Computed values

Crystal  Space group  Case  Method  Remark  Result  experimental value
CuTl2SbS4  I-4  -  r²SCAN+rVV10  -  atomic volume 25 Å³ per atom  -
Ca2LaAl6  P6/mmm  -  r2SCAN  -  electric field gradient V_zz at Ca -0.13 ×10²¹ V/m²; EFG asymmetry parameter η at the Ca site 0.00; absolute value of eQV_zz/h at the calcium nucleus 0.126 MHz; highest NQR transition frequency for Ca 0.027 MHz; electric field gradient V_zz at La -0.82 ×10²¹ V/m²; EFG asymmetry parameter η at the La site 0.00  -
ordered Cs2Rb0.5Na0.5As  P-6m2  -  r²SCAN+rVV10  -  conduction-band effective mass parallel to the ab plane 0.19 mₑ; effective mass of electrons along the crystallographic c axis 0.22 mₑ  -
KGaH2  Cmcm  (001) surface, 13.5 Å film  r2SCAN  -  E_vac − E_CBM 2.5 eV  -
Sr7HfB6O18  R-3  boron vacancy (V(B))  r²SCAN with HSE06 band edges  further charges may be stable  trap level E_t − E_v (3-/-) 3.18 eV; trap depth E_c − E_t (3-/-) 2.95 eV  -
Sc8CN3  R-3m  -  r2SCAN  -  unscreened Drude plasma frequency ħω_p 3.30 eV; minimum unscreened plasma energy over polarizations 1.79 eV; first (lowest) plasmon energy 12.52 eV; interband transition threshold 0.33 eV; percentage of solar radiation absorbed by an opaque slab 55 %; light transmittance τ_v of a 10 nm layer 49 %  -
GaAlN2  I-42d  Ga vacancy  r²SCAN with HSE06 band edges  -  number of unpaired electrons in the -2 charge state 1; number of unpaired electrons in the -3 charge state 0.00  -
BaSe2  C2/c  substitutional nitrogen on the selenium site (N(Se))  HSE06  -  trap level E_t − E_v (0/+) 0.83 eV; trap depth E_c − E_t (0/+) 0.81 eV; trap level E_t − E_v (-/0) 1.21 eV; trap depth E_c − E_t (-/0) 0.43 eV  -
Sr2Pt6AlB  R-3m  -  r2SCAN  -  atomic volume 18 Å³ per atom  -
ClF  P21/c  -  r²SCAN+D3(BJ)  doubtful  unit-cell parameter a 6.222 Å; c-axis lattice parameter 6.476 Å  -
AlNiSi  Pnma  -  r2SCAN  -  C44 78.4 GPa; C55 72.5 GPa; C66 50.3 GPa  -
ordered Al0.5Ga0.5  R-3m  -  PBEsol  -  calculated VBM–CBM gap 0.0 eV  -
Y2ZrO5  Pnma  holes  r²SCAN with spin–orbit coupling  -  maximum S²σ/τ at room temperature 9.9 ×10¹⁰ W/(m K² s); maximum S²σ/τ at 600 K 23 ×10¹⁰ W/(m K² s); maximum S²σ/τ at 900 K 29 ×10¹⁰ W/(m K² s)  -
double perovskite La2LiSbO6  -  neutral lanthanum vacancy (V(La)), 40-atom cell, from the pure elements  r2SCAN  -  formation energy 13.9 eV  -
C9H6CrO3  P21/m  at 1 GPa  r²SCAN+rVV10  -  atomic volume 10 Å³ per atom  C9H6CrO3 (P21/m) at ambient pressure: volume 11.10 Å³/atom (100 K, diffraction)
Ni5Pt7  P2/m  neutral nickel vacancy (V(Ni)) (next to 6 Ni and 6 Pt), 24-atom cell  HSE03  doubtful: the cells may be in different spin or electronic states, so their differences needn't come from the stated change  density of states within about 0.4 eV of the Fermi energy 0.465 states/eV per atom; spin polarisation near the Fermi level -18.90 %; net spin magnetisation per cell 14.83 Bohr magnetons; maximum local spin moment 1.401 Bohr magnetons  -